Simulation summary

Within HSE06, K2SBrCl5 in I4mm is found to have a V/N of 27.5 Å³/atom.

Mg5Zr4 intermetallic in I4/mmm ((110) biaxial strain, ε = -2%) was studied in r²SCAN+D3(BJ), where its V/N equals 21.8 Å³/atom.

Within r²SCAN+rVV10, Y6BiS4 (yttrium bismuth sulfide) in Cmcm is found to have a V/N of 23.4 Å³/atom.

V(BF4)2 in C2/m was studied in r²SCAN+U+rVV10, where its V/N equals 11.5 Å³/atom.

Within HSE06, AlMo2O6 in P42/mnm is found to have a V/N of 10.1 Å³/atom.

Mg3Rh4Al in R-3m was studied in r²SCAN, where its V/N equals 14.3 Å³/atom.

K4Tb3YS8 (potassium terbium yttrium sulfide) in R-3m was studied in r²SCAN+rVV10, where its V/N equals 25.6 Å³/atom.

Cu2CdGeS2Se2 in Fmm2 ((001) biaxial strain, ε = -3.6%) was studied in r²SCAN, where its V/N equals 20.8 Å³/atom.

Within BLYP+D3(BJ), BeCd3S4 in P-43m (+1% biaxial strain in the (001) plane) is found to have a V/N of 21.9 Å³/atom.

YZnGe (yttrium zinc germanide) in P63/mmc was studied in r²SCAN, where its V/N equals 20.1 Å³/atom.

Within r²SCAN+U+rVV10, CsTiSnBr6 (cesium titanium tin bromide) in C2 is found to have a V/N of 37.7 Å³/atom.

Within LDA, Pd2Sb in Cmc21 is found to have a V/N of 16.7 Å³/atom.

Sc7Ni2Te2 (scandium nickel telluride) in Imm2 (under uniaxial strain of -3% in the [100] direction) was studied in SevenNet-l3i5 (machine-learned potential), where its V/N equals 21.4 Å³/atom.

Within WC, ordered CaSe0.8Te0.2 in I4/m ((001) biaxial strain, ε = -3%) is found to have a V/N of 25.3 Å³/atom.

beta-acetonitrile (C2H3N) in Cmc21 (at 2 GPa) was studied in SevenNet-0+D3(BJ) (machine-learned potential), where its V/N equals 8.4 Å³/atom. In the lab, C2H3N (Cmc21) at ambient pressure shows a volume of 10.74 Å³/atom (206 K, diffraction).

Within r²SCAN, orthorhombic BeSiN2 in Pna21 is found to have a V/N of 8.3 Å³/atom. As measured, BeSiN2 (Pna21) has a volume of 8.36 Å³/atom (diffraction).

Within LDA, NaLiAgP (sodium lithium silver phosphide) in F-43m is found to have a V/N of 15.4 Å³/atom.

Within CHGNet 0.3.0 (machine-learned potential), VFe4AlSi2 (vanadium iron aluminum silicide) in R3m (under uniaxial strain of -2.4% in the [0001] direction) is found to have a V/N of 11.0 Å³/atom.

ErCl3 (erbium chloride) in C2/m was studied in MACE-MPA-0 (a learned potential that was trained on PBE), at its own relaxed structure and not DFT's, where its V/N equals 35.1 Å³/atom.

rock-salt KBr in Fm-3m was studied in HSE06, where its V/N equals 37.0 Å³/atom. As measured, it has a volume of 35.94 Å³/atom (diffraction).

Ba9Hg2Te9 (barium mercury telluride) in P4/mmm was studied in r²SCAN+rVV10, where its V/N equals 41.4 Å³/atom.

Ta5GaGe2 (tantalum gallium germanide) in I4/mcm was studied in r²SCAN, where its V/N equals 16.6 Å³/atom.

Sc2Si in Cmcm was studied in PBEsol, where its V/N equals 19.8 Å³/atom.

MnCoSi2 (manganese cobalt silicide) in P21 was studied in r²SCAN, where its V/N equals 11.1 Å³/atom.